First-principles data

* monoclinic F4O2Zn2 [C2/m]: r2SCAN+rVV10 cell volume per atom 12.6 Å3/atom
* tetragonal PdSb3Zr2 [P-4m2]: HISS cell volume per atom 22.1 Å3/atom
* Mg2Pd3Sn [C2/m]: r²SCAN cell volume per atom 16.4 Å3/atom
* tetragonal In3Pb3Zn [P4/nmm]: r²SCAN cell volume per atom 27.7 Å3/atom
* Nb2TiMo [Cmm2]: SCAN cell volume per atom 16.9 Å3/atom
* cubic Ag3LiSe4Zr [P-43m]: r²SCAN cell volume per atom 26.3 Å3/atom
* monoclinic Cl3CsKNa [P21/m]: r2SCAN+rVV10 cell volume per atom 31.0 Å3/atom
* hexagonal GaNiZr [P-62m]: r²SCAN cell volume per atom 15.5 Å3/atom
* In2Al4N3Sb3 [P3m1]: GGA-PBEsol cell volume per atom 18.6 Å3/atom
* tetragonal Al2Ga5Sb7 [I-4m2], +1.2% strain applied along the [001] axis: GGA-PBEsol cell volume per atom 28.9 Å3/atom
* Te1.111Si1.889N4 [P63/m], random-alloy phase: r²SCAN (remark: The cell didn't keep the structure that is given, since its atoms moved up to 1.8 Å from their sites, so its values are those of a distorted form) cell volume per atom 12.7 Å3/atom
* Pd3PtSe8 [R-3m]: r2SCAN+rVV10 cell volume per atom 22.1 Å3/atom
* wurtzite CdTe [P63mc]: r²SCAN cell volume per atom 35.3 Å3/atom [measured: CdTe (F-43m): volume 34.01 Å³/atom (diffraction)]
* orthorhombic Co2LuTl [Pmma]: r²SCAN cell volume per atom 17.8 Å3/atom
* SrAgBi2 [I4/mmm]: r2SCAN+rVV10 cell volume per atom 28.9 Å3/atom
* tetragonal Ba4F10Sn [I4/m]: PET-MAD-S 1.6 (machine-learned potential) cell volume per atom 19.0 Å3/atom
* cubic CeCoEuH6 [F-43m]: r²SCAN cell volume per atom 10.5 Å3/atom
* orthorhombic FOY [Pbca]: r²SCAN cell volume per atom 13.1 Å3/atom [measured: FOY (R-3m): volume 13.10 Å³/atom (diffraction)]
* B2 SSr: PBE0 cell volume per atom 24.2 Å3/atom [measured: SSr (Fm-3m): volume 27.26 Å³/atom (diffraction)]
* triclinic Zn2Zr13 [P-1]: r²SCAN cell volume per atom 22.1 Å3/atom
* orthorhombic Ca4Cu3Ni [Pmm2]: r²SCAN cell volume per atom 23.0 Å3/atom
* trigonal O6PbV2 [P-31m]: HSE cell volume per atom 12.7 Å3/atom
* Ag2CuZn [P4mm]: LDA cell volume per atom 13.9 Å3/atom
* tetragonal CaNi2Sn2 [I4/mmm]: r²SCAN cell volume per atom 20.3 Å3/atom
* tetragonal AgBr4Cu2 [I-4]: OFR2 cell volume per atom 25.6 Å3/atom
* CaPd6Ga12 [R-3m]: r²SCAN cell volume per atom 17.0 Å3/atom
* tetragonal CoGe2Ni2W [P4mm]: HSE cell volume per atom 13.2 Å3/atom
* rhombohedral CeNNaO [R-3m]: r²SCAN cell volume per atom 14.3 Å3/atom
* cubic BeHg3S4 [P-43m], ε_biax = -1.2% in the (001) plane: GGA-PBEsol cell volume per atom 22.0 Å3/atom
* Cu2HgSnS2Se2 [C2]: GGA-PBEsol cell volume per atom 22.4 Å3/atom
* orthorhombic CoDy3O6 [Cmc21]: r2SCAN+U cell volume per atom 13.2 Å3/atom
* monoclinic ILuMoO4 [C2/m]: r²SCAN cell volume per atom 18.8 Å3/atom